Formula, Symmetry, Case, Functional, Remark, Result, observed
GeIr, "Pnma, #62", -, r2SCAN, -, density 14.07 g/cm3; ΔE vs. competing phases -15 meV/atom; energy of cohesion 5.84 eV atom⁻¹; DOS at the Fermi level 0.52 per eV per atom, -
HfSn on InAs(110), -, -, r2SCAN, -, areal energy density of the interface 0.22 J m-2, -
(112) cristobalite-type boron arsenate surface, -, -, r2SCAN, -, specific surface energy 0.8 J m-2, -
Pt2YZn, "I4/mmm, #139", -, r2SCAN+SOC, -, E_f -0.9 eV atom⁻¹, -
Hf4GaAl, P4/mcc, -, r2SCAN, -, average imaginary part of the interband relative permittivity (800–2500 nm) 27, -
LiGa(110) (Fd-3m) grown on zinc tin antimonide (110) (I-42d), -, -, r2SCAN+rVV10, this method failed a lab check: work of separation, work of separation 1.49 J m-2, -
PtSc, -, "slab model of the (110) surface, roughly 14 Å in thickness, outermost Pt sites occupied by Ir", r2SCAN, -, calculated bandgap 0.0 eV, -
HfMnAu4, C2/m, +4.5% shear strain between [010] and [100], PBEsol, -, lowest zone-center optical phonon frequency (negative if imaginary) 67.08 cm-1, -
manganese titanate (01-12) (R-3) grown on aluminum arsenide (110) (F-43m), -, -, r2SCAN+rVV10, -, work of separation 1.01 J m-2; closest atomic contact across the interface 1.76 Å; dipole-induced potential shift at the interface -2.02 eV, -
C4Si3Ti, "Amm2, #38", "+2% biaxial strain in (001), no Poisson relaxation", HSE06, -, calculated bandgap 2.4 eV, -
Fm-3m HoN(100) on P63/mmc LiNbO2(0001), -, -, r2SCAN+rVV10, -, work of separation 1.34 J m-2; closest atomic contact across the interface 1.88 Å; dipole-induced potential shift at the interface 1.40 eV, -
Au2Si2Th, "I4/mmm, #139", -, r2SCAN, -, η of the EFG at Th 0.00; η of the EFG at Si 0.00, -
AlErZn, "P63/mmc, #194", -, r2SCAN, -, hyperbolic spectral bandwidth Δ(ħω) 0.00 eV; average imaginary part of the interband relative permittivity (800–2500 nm) 20, -
MgSe3Zn2, "Cc, #9", -, r2SCAN, -, cell volume per atom 24 Å³ per atom, -
Pd9ScY2, "P4/mmm, #123", -, r2SCAN, -, Pd–Pd nearest-neighbor distance 2.80 Å; shortest Sc–Pd bond length 2.80 Å; shortest Y–Pd bond length 2.87 Å, -
Co3NbNi3Ta, "Amm2, #38", -, LDA, doubtful: it includes the strain energy of another functional's geometry, E_f -0.3 eV atom⁻¹, -
LaAgTa2O7, I-4m2, (001) surface, r2SCAN, may be polar, specific surface energy 1.2 J m-2, -
ytterbium(II) borohydride, "Fddd, #70", -, r2SCAN, -, conduction-band effective mass 0.51 m₀, -
perite BiClO2Pb, -, r²SCAN-relaxed geometry, DD-r2SCANH with spin-orbit coupling, -, calculated lowest direct bandgap 3.55 eV, "optical gap 2.45 eV (at an unstated temperature, by diffuse reflectance, on a powder)"
"InGaAs2(001) (P-4m2) [zincblende (100)] deposited on zinc selenide (100) (F-43m), lattice match 2", -, -, r2SCAN+rVV10 with dielectric-dependent hybrid r2SCAN band edges, not checked against measurements, valence band offset (InGaAs2 relative to ZnSe) 0.84 eV; conduction band offset (InGaAs2 relative to ZnSe) -1.32 eV, -
Rh2MnAl, P4/mmm, -, r2SCAN, -, shortest Rh–Al bond length 2.57 Å; shortest Rh–Mn bond length 2.65 Å, -
AgBr6CeCs2, "Fm-3m, #225", -, r2SCAN+U, -, average atomic basin volume of cesium from Bader analysis 42.9 Å^3; average atomic basin volume of silver from Bader analysis 19.7 Å^3; average atomic basin volume of cerium from Bader analysis 20.6 Å^3; average atomic basin volume of bromine from Bader analysis 41.4 Å^3, -
Al2FeO8Te, "Cmmm, #65", -, r2SCAN+U, -, "Te rms displacement from equilibrium along a, ⟨u_a²⟩^(1/2), at 298 K 0.042 Å; RMS atomic displacement (Te, b axis, 298 K) 0.048 Å; rms thermal displacement of Te atoms parallel to c at 298 K 0.040 Å; O rms displacement from equilibrium along a, ⟨u_a²⟩^(1/2), at 298 K 0.065 Å; RMS atomic displacement (O, b axis, 298 K) 0.067 Å; rms thermal displacement of O atoms parallel to c at 298 K 0.056 Å", -
SiZn4, "I-42m, #121", cell parameters taken from Au4Si, LDA, -, mean density of states in a window of roughly ±0.2 eV centred on EF 0.347 states/eV per atom, -
monolayer MoSSe (S side down) on Ta2Se, -, -, r2SCAN+rVV10 with HSE06 band edges, "this method failed a lab check: a barrier's change between two contacts, against spectra", Schottky barrier to the conduction band 0.145 eV; Schottky barrier to the valence band 1.80 eV, -
Po2Te3Zr, "Cmcm, #63", -, optB88-vdW, -, cell volume per atom 36 Å³ per atom, -
Ti3Ni2Si4, C2/m, -, r2SCAN, -, single-crystal elastic constant C46 -12.4 GPa, -
Se4V3, "P63/m, #176", -, r2SCAN, -, volume scaling exponent of the magnetic moment 0.56; hydrostatic bulk modulus 47.1 GPa, -
ordered Mg0.5Zn0.5Cu2, "F-43m, #216", -, r2SCAN, -, E_f -0.1 eV atom⁻¹, -
CdHgMg2S4, "I-42m, #121", -, r2SCAN, signs depend on the cell's orientation, SHG coefficient d14 -11.9 pm/V, -
MgS2O6F2, P-3, -, r2SCAN + SOC, -, energy separation of the spin-split valence bands 0.00 meV; linear spin-splitting coefficient for holes 0.00 eV Å; CB spin splitting 0.00 meV; conduction-band spin-splitting coefficient α 0.00 eV Å, -
Ag3PdY4, "P4/mmm, #123", -, r2SCAN, -, average atomic basin volume of yttrium from Bader analysis 16.8 Å^3; average atomic basin volume of palladium from Bader analysis 28.9 Å^3; average atomic basin volume of silver from Bader analysis 29.9 Å^3, -